| compound | space group | system | measured | theory | remark | result |
|---|---|---|---|---|---|---|
| NaBeF3 | C2/c | - | - | HSE | - | computed band gap 9.6 eV |
| Cd2Fe2O5 | Ima2 | - | - | r²SCAN+rVV10 | - | largest atomic moment 3.77 μB; magnetisation 0.00 T; lead of parallel spins over the best other order -299 meV per magnetic atom |
| MgLuYAl | F-43m | (110) surface, 5.1 Å film | - | GGA-PBE | doubtful: it includes the strain energy of another functional's geometry | surface energy 1.1 J/m² |
| Ta3Ru2Ti | P4/mmm | - | - | DFT-LDA | doubtful: it includes the strain energy of another functional's geometry | formation energy -0.3 eV per atom |
| BaAlGeH | P3m1 | -0.8% uniaxial strain along [0001] | - | GGA-PBEsol | - | elastic constant C33 63.33 GPa; elastic constant C44 44.71 GPa; energy relative to the unstrained cell 0.261 meV/atom; uniaxial stress, positive in tension -0.436 GPa; Poisson's ratio (Hill average) 0.190; longitudinal speed of sound in a polycrystal 4.697 km/s |
| ordered In$_{0.5}$Al$_{0.5}$Sb | P3m1 | - | - | r²SCAN | - | mean electron effective mass 0.09 electron masses |
| KIn2S3 | P-3m1 | - | - | r²SCAN+rVV10 | - | net magnetic moment 0.0 μB per atom |
| B$_2$NP | P3m1 | +1.5% biaxial strain in the (0001) plane | - | GGA-PBEsol | - | lowest optical phonon at the zone centre (negative if imaginary) 263.0 cm⁻¹; mean lattice thermal conductivity at 300 K 25.59 W/(m K); lattice thermal conductivity across the c axis at 300 K 21.12 W/(m K); lattice thermal conductivity along the c axis at 300 K 34.51 W/(m K); mean lattice thermal conductivity at 300 K with a single isotope of each element 26.24 W/(m K) |
| KCl | - | at 8 GPa | KCl (Fm-3m) at ambient pressure: optical gap 7.8 eV (lowest absorption peak) | GW (G0W0@PBE) | - | computed band gap 8.9 eV |
| B$_3$As$_2$N | P3m1 | - | - | optB86b-vdW | - | computed band gap 0.0 eV |
| CdTaS2 | P63/mmc | wavelength: 633, thickness: 200 | - | GGA-PBEsol | - | least plasma energy over polarisations 3.22 eV; ratio of the second-greatest to the greatest of the three principal plasma energies 1; width of the clear window above the lowest plasmon 0.00 eV; reflectance at 633 nm 27 %; plasmonic quality −ε1/ε2 at 633 nm 0.00; lightness L* 64 |
| GeO$_2$ | C2/m | - | GeO2 (rutile, P42/mnm): band gap 4.68 eV (10 K, optical absorption) | GGA-PBE | - | computed smallest direct gap 1.581 eV |
| CoPO4 | C2221 | - | - | r²SCAN+U | - | largest altermagnetic splitting 0.27 eV; mean altermagnetic splitting 0.035 eV; lead of the best altermagnetic order over the best other 6.8 meV per magnetic atom |
| AlB2-type ScB$_2$ | P6/mmm | +1.6% biaxial strain in the (10-10) plane, other dimensions held | - | r²SCAN | - | density of states within about 0.2 eV of the Fermi level 0.290 states/eV per atom; mean Fermi velocity 6.206 10⁵ m/s; Drude plasma energy (mean over directions) 5.477 eV; resistivity times mean free path, ρλ (mean over directions) 10.78 10⁻¹⁶ Ω m²; energy relative to the unstrained cell 8.054 meV/atom; mean in-plane stress, positive in tension 7.746 GPa |
| monoclinic Na$_2$ZrCl$_6$ | - | - | - | r²SCAN, of the electrons alone, at long wavelengths | - | birefringence 0.008; refractive index 1.739 |
| α-TiNI | Pmmn | - | - | r²SCAN+D4 | - | density 4.96 g/cm³ |